Computed values

1. Rb3Er3PaS8 (rubidium erbium protactinium sulfide) [R-3m, No. 166]: r2SCAN+rVV10 absolute local spin moment on Pa with SOC included and 4f moments omitted 0.87 μB
2. Zr2Fe3Ge [P63/mmc]: PBEsol+DMFT at 600 K with a fixed double counting, paramagnetic paramagnetic DMFT band gap 0.0 eV, mass enhancement m*/m from DFT+DMFT 2.78, coefficient of the T-linear electronic heat capacity per formula unit in DMFT 109.6 mJ/(mol K²), max. local √⟨m_z²⟩ (DMFT) 2.08 μB, largest dynamically screened local magnetic moment along a single axis in the paramagnetic phase (DMFT) 1.15 μB
3. BaSrAuSi3 (barium strontium gold silicide) [Fmmm, No. 69]: r2SCAN meta-GGA avg. Bader charge (Ba) 1.27 e, avg. Bader charge (Sr) 1.39 e, avg. Bader charge (Au) -1.17 e, avg. Bader charge (Si) -0.50 e
4. CuAlTeS [Cc]: r2SCAN meta-GGA n (E ∥ b) 2.738
5. Ta-W compound TaW3 [Cmmm, No. 65]: r2SCAN meta-GGA ⟨V_Bader⟩(Ta) 15.2 Å3, ⟨V_Bader⟩(W) 16.7 Å3
6. Rb3(B12H12)I [R-3m, No. 166]: r2SCAN meta-GGA CBM effective mass 0.43 mₑ
7. alpha-MoSi2 [I4/mmm]: r2SCAN meta-GGA (remark: metallic, and in good metals electrons carry most of the heat) carrier thermal conductivity at 300 K according to the Wiedemann–Franz law 50 W/m-K, Pugh's ratio B/G 1.12, vl 8.74 km s⁻¹, transverse speed of sound 5.58 km s⁻¹, average sound speed v_avg 6.13 km s⁻¹, Debye temperature TD 770 K, κ_min 2.0 W/m-K; vs observed: Debye temperature 759 K (single crystal, from elastic constants, from pulse-echo elastic constants at room temperature)
8. Sr5Sn2As6 (strontium tin arsenide) [Pbam, No. 55], calculated at 600 K: r2SCAN+rVV10 cubic anharmonic force as a percentage of the harmonic force at classical thermal displacements 28, percent 4-phonon contribution to τ⁻¹ of heat-carrying phonons 9, off-diagonal contribution to lattice thermal conductivity in percent 19
9. Y2PbAt2 [R-3m, No. 166]: HSE06 hybrid DFT calculated smallest valence-to-conduction band separation at the same k-point 1.02 eV, calculated Eg (with SOC) 0.00 eV
10. ErSi/InGaP2 (001) Schottky junction: r2SCAN meta-GGA interfacial energy -1.34 J m-2
11. ZnPt3O6 (zinc platinum oxide) [Cmmm, No. 65], (001) surface plane, half a plane of Pt2O2 termination above ZnPtO4, from the bulk band edges: r2SCAN meta-GGA valence band maximum below the vacuum level 6.2 eV
12. Ni-Zn compound NiZn [C2/m, No. 12]: r2SCAN meta-GGA worst-axis ρ0λ 9.89 ×10⁻¹⁶ Ω m²
13. TiRh4Zn2Si (titanium rhodium zinc silicide) [P4/mmm, No. 123]: r2SCAN meta-GGA n(Ti 3d) per atom summed over filled states 2.8, occupied Ti 3d band centre relative to EF -3.09 eV, n(Rh 4d) per atom summed over filled states 8.5, occupied Rh 4d band centre relative to EF -3.33 eV, n(Zn 3d) per atom summed over filled states 10, occupied Zn 3d band centre relative to EF -7.72 eV
14. Y4AlSbS9 [Aea2, No. 41]: r2SCAN shifted to the HSE06 gap direct absorption edge (α = 1 μm⁻¹) 3.28 eV, calculated absorption onset energy minus bandgap 0.09 eV, direct absorption edge (α = 10 μm⁻¹) 3.50 eV, direct optical absorption coefficient α at λ = 589 nm 0.00 per μm, ideal PCE at 0.5 μm absorber thickness (direct transitions only) 2.3 %
15. (001)-oriented Sc7GeS5 surface [Cmcm, No. 63], half a plane of S termination above Sc: r2SCAN meta-GGA E_vac − EF 3.9 eV
16. C5H8O7P2S2 [C2/c, No. 15]: r2SCAN+rVV10 hole effective mass at 3° from the c axis 1.6 mₑ, effective hole mass along a direction tilted 3° from the normal to the b–c plane 4.2 mₑ, effective hole mass parallel to b 12 mₑ
17. Y-Mg-Ag-In compound Y3MgAg3In2 [Amm2, No. 38]: r2SCAN meta-GGA PDOS(EF) of yttrium 4d orbitals per eV per atom of Y 1.06, PDOS(EF) of silver 4d orbitals per eV per atom of Ag 0.051, PDOS(EF) of indium 5s orbitals per eV per atom of In 0.034, PDOS(EF) of indium 5p orbitals per eV per atom of In 0.53
18. La-Y-Co compound LaYCo2 [Amm2, No. 38]: r2SCAN meta-GGA n(La 5d) per atom summed over filled states 2.4, occupied La 5d band centre relative to EF -1.77 eV, n(La 4f) per atom summed over filled states 0.2, occupied La 4f band centre relative to EF -1.32 eV, n(Y 4d) per atom summed over filled states 2.0, occupied Y 4d band centre relative to EF -1.77 eV
19. SnNb2O6 [C2/c], Nb vacancy: r2SCAN with HSE06 band edges E_ZPL (electron capture, initial charge 0) 1.79 eV, lattice relaxation energy for electron capture by the 0 charge state 0.81 eV, avg. phonon energy (e⁻ capture at q = 0) 52 meV, lower bound on the HR factor for electron capture at charge 0 15.6, classical barrier for nonradiative electron capture in the 0 charge state 0.29 eV, photoluminescence peak energy for radiative recombination of a conduction-band electron with the defect in charge state 0 0.98 eV
20. Sr3Mg2Cu2As4 (strontium magnesium copper arsenide) [P-3m1, No. 164], (01-11) surface plane, Sr (out of SrAs) termination above Cu, As (out of SrAs) and As: r2SCAN meta-GGA E_vac − EF 2.3 eV
21. Ac3Si2S8I [C2/c, No. 15], iodine-on-sulfur antisite defect, frac. coords [0.07, 0.15, 0.54], Wyckoff symbol 8f: HSE06 hybrid DFT transition level (+1/-1) above Ev 2.54 eV, transition level (+1/-1) below Ec 1.47 eV
22. NaTi2V3O12 (sodium titanium vanadium oxide) [R-3c, No. 167]: r2SCAN meta-GGA energy spacing of the two uppermost valence bands 0.08 eV
23. MgS (100) (Fm-3m) on top of Mg2NF (001) (I41/amd): r2SCAN+rVV10 work per unit area to separate the interface into two free surfaces 0.563 J m-2, minimum atom–atom distance between film and substrate 2.24 angstrom, interface dipole 0.908 eV
24. W4Rh5Zn [P4/mmm]: r2SCAN meta-GGA PDOS(EF) of tungsten 5d orbitals per eV per atom of W 0.54, PDOS(EF) of rhodium 4d orbitals per eV per atom of Rh 0.33, PDOS(EF) of zinc 3d orbitals per eV per atom of Zn 0.014
25. Li4Be3(PO4)3I [P-43n]: r2SCAN meta-GGA enthalpy of formation -2.6 eV per atom
26. Sr-Cu-Ga-Al compound Sr2Cu4Ga3Al [P-4m2, No. 115]: r2SCAN meta-GGA enthalpy of formation -0.3 eV per atom
27. CrWO4 [Pc]: r2SCAN+U distance to the convex hull 47 meV per atom, calculated density 7.82 g/cm3
28. Yb5Si3O12S [P63/m, No. 176]: r2SCAN meta-GGA nearest-neighbour bond length d(Si–O) 1.60 angstrom, nearest-neighbour bond length d(Yb–O) 2.25 angstrom, nearest-neighbour bond length d(Yb–S) 2.89 angstrom
29. RbH2Cl [Pmmn, No. 59]: r2SCAN+rVV10 enthalpy of formation -1.1 eV per atom
30. Rh-Ir-Cu compound Rh2Ir3Cu [C2/c, No. 15]: r2SCAN meta-GGA electric field gradient Vzz at Rh 1.64 ×10²¹ V/m², asymmetry parameter η of the Rh EFG tensor 0.53, electric field gradient Vzz at Cu 1.24 ×10²¹ V/m², asymmetry parameter η of the Cu EFG tensor 0.45, magnitude of the Cu quadrupole coupling constant 6.61 MHz, max. NQR freq. (Cu) 3.41 MHz
31. MgCN2 [P63/mmc, No. 194], calculated at 600 K: r2SCAN meta-GGA CV 3.14 MJ/(m³ K)
32. Ca-Au-Bi compound CaAuBi [F-43m, No. 216], p-type transport: HSE06 + SOC peak τ-scaled power factor σS²/τ at 300 K 0.83 ×10¹⁰ W/(m K² s), peak τ-scaled power factor σS²/τ at 600 K 3.1 ×10¹⁰ W/(m K² s), peak τ-scaled power factor σS²/τ at 900 K 6.7 ×10¹⁰ W/(m K² s)